Simulation summary

Task: estimate the r2SCAN+rVV10 result for C6H4Cl2CuN2 [P21/c].
Answer: magnetic polarization J 0.060 T

Task: estimate the r2SCAN meta-GGA result for Pd1 Ta2 [Fmmm, No. 69].
Answer: magnitude of e²qQ/h at the Pd site 41.9 MHz and max. NQR freq. (Pd) 12.3 MHz

Q: What does r2SCAN meta-GGA give for Al1 Ga4 Ir1 [I4/mcm, No. 140]?
A: The formation enthalpy is -0.35 eV atom⁻¹.

Task: estimate the r2SCAN+U result for Mn1 Nb3 O24 P6 [P1, No. 1].
Answer: electron effective mass at 2° from [011] 2.2 m₀, electron effective mass at 11° from [01−1] 11 m₀ and conduction-band effective mass 11° off the bc-plane normal 13 m₀

Q: What does r2SCAN+SOC give for C2 Ga2 Mn1 Ta3 [P3m1, No. 156]?
A: The magnetocrystalline anisotropy coefficient is 0.31 MJ/m³, the magnetocrystalline energy is 0.21 meV per magnetic atom, the anisotropy field B_a is 2.5 T, the magnetic hardness parameter κ is 1.97, the theoretical (BH)_max is 20 kJ/m³ and the spin magnetization is 0.32 T.

Task: estimate the r2SCAN meta-GGA result for Al3 Co3 Nb1 Ti1 [Pmm2, No. 25] (remark: doubtful).
Answer: magnetization M 0.39 μ_B/atom

Task: estimate the r2SCAN meta-GGA result for BaNpTiO6 [P-31c].
Answer: electron eff. mass (ab plane) 9.5 m₀

Task: estimate the r2SCAN meta-GGA result for Au4 Y1 Zn1 [C2/m, No. 12].
Answer: absorption cross section per unit volume of a small sphere in water from 400 to 700 nm 25 μm²/μm³ and absorption cross section per unit volume of a small sphere in water from 700 to 1350 nm 3.5 μm²/μm³

Task: estimate the r2SCAN+rVV10 result for Br1 I1 Li1 Tl1 [P63mc, No. 186].
Answer: number of electrons in occupied 6s states per Tl atom 1.9, centroid of the occupied Tl 6s PDOS (E_VBM = 0) -3.63 eV, number of electrons in occupied 6p states per Tl atom 0.9, number of electrons in occupied 5p states per I atom 5.5, centroid of the occupied I 5p PDOS (E_VBM = 0) -1.50 eV and number of electrons in occupied 4p states per Br atom 5.5

Task: estimate the r2SCAN meta-GGA result for YNiAs [P63/mmc].
Answer: lowest zone-center optical phonon frequency (negative if imaginary) 79.76 cm-1

Q: What does r2SCAN meta-GGA give for Ag2 Ca1 S4 Ti1 [I-42m, No. 121]?
A: The electron eff. mass (ab plane) is 1.5 m₀ and the effective mass of electrons along the crystallographic c axis is 0.69 m₀.

Task: estimate the r2SCAN+rVV10 result for amorphous Bi58W18Nb12Ta12 oxide (remark: a learned potential made the glass; this method failed its lab check; its conductivities tend to be low).
Answer: Allen-Feldman thermal conductivity at 600 K 0.585 W m-1 K-1

Task: estimate the r2SCAN meta-GGA result for 6H-BaRuO3 [P63/mmc].
Answer: Curie transition temperature 266 K, magnetic ordering temperature in the mean-field approximation 617 K, T_CW 615 K and bandwidth of spin-wave excitations 498 meV
Experimentally, BaRuO3 (perovskite) has a Curie temperature of 50 K.

Task: estimate the r2SCAN meta-GGA result for As1 Pd5 [C2/m, No. 12].
Answer: V/N 15.1 Å³/atom
In experiments on As1 Pd5 (C2), the volume is 14.81 Å³/atom (diffraction).

Task: estimate the r2SCAN meta-GGA result for Fe1 Na1 Te3 Ti1 [P-1, No. 2].
Answer: magnetization M 0.00 μ_B/atom

Task: estimate the r2SCAN meta-GGA result for Ir1 O6 W1 [P21/c, No. 14].
Answer: root-mean-square displacement of Ir along one axis at 298 K 0.053 Å, root-mean-square displacement of W along one axis at 298 K 0.062 Å and root-mean-square displacement of O along one axis at 298 K 0.081 Å